Calculated properties

crystal & space group & case & experiment & theory & remark & result \\
\hline
Rh3CuAl4 & No. 47 & - & - & r2SCAN & - & calculated band-gap energy 0.00 eV \\
Ta2Ir2InSb & No. 122 & at 600 K & - & r2SCAN & - & κ_L along a 8.1 W m⁻¹ K⁻¹; lattice thermal conductivity along the b axis 8.1 W m⁻¹ K⁻¹; lattice thermal conductivity along the c axis 7.3 W m⁻¹ K⁻¹ \\
C30H46 & No. 2 & - & volume 7.95 Å³/atom (100 K, diffraction) & r2SCAN+rVV10 & - & volume 7.6 Å^3/atom \\
Ti3WIn2 & No. 123 & - & - & r2SCAN-L & - & volume 18.1 Å^3/atom \\
Cs3AlGe2O7 & No. 15 & conduction-band electrons & - & HSE06 with spin–orbit coupling & - & S (300 K, doping 1e+18 cm⁻³) -378 uV/K; S (300 K, doping 1e+19 cm⁻³) -190 uV/K; S (300 K, doping 1e+20 cm⁻³) -57 uV/K \\
La3Mg2Sn4 & No. 12 & - & - & r2SCAN & - & second-order elastic constant C46 4.6 GPa \\
LaZnGa2AlP4O & No. 156 & - & - & PBEsol & - & G 52 GPa; Young's modulus E 130 GPa \\
Sc5Pt9Si7 & P-6 & - & - & r2SCAN & - & calculated band-gap energy 0.00 eV \\
SrMg11Pt & C2/m & - & - & r2SCAN & - & bare conduction-electron plasma energy E_p 4.72 eV; smallest eigenvalue of the unscreened plasma frequency tensor 4.45 eV; lowest plasmon frequency 10.69 eV; −Re(ε)/Im(ε) at a wavelength of 633 nm 1.3; solar-weighted absorptance of an optically thick sample 21 %; luminous transmittance of a 10 nm thick film 28 % \\
two-layer pseudowollastonite (CaSiO3) & - & lithium on the calcium site, site 8f at 0.09 0.24 0.5 & - & r2SCAN with HSE06 band edges & further charges may be stable & zero-phonon line (ZPL) for electron capture at q = 0 4.69 eV; E_rel (e⁻ capture at q = 0) 1.65 eV; average phonon energy for electron capture in charge state 0 72 meV; classical electron capture barrier for charge state 0 1.40 eV; vertical emission energy for radiative electron capture by the 0 state 3.04 eV; full width at half maximum of the emission band at 300 K for electron capture at charge 0 0.86 eV \\
SrAg3Ni4O12 & No. 204 & - & - & r2SCAN+U & - & log-log slope of magnetic moment versus volume 2.36; inverse volume compressibility 172 GPa \\
Sc12In3Ga & No. 123 & - & - & r2SCAN & - & magnetic moment 0.47 μ_B/atom \\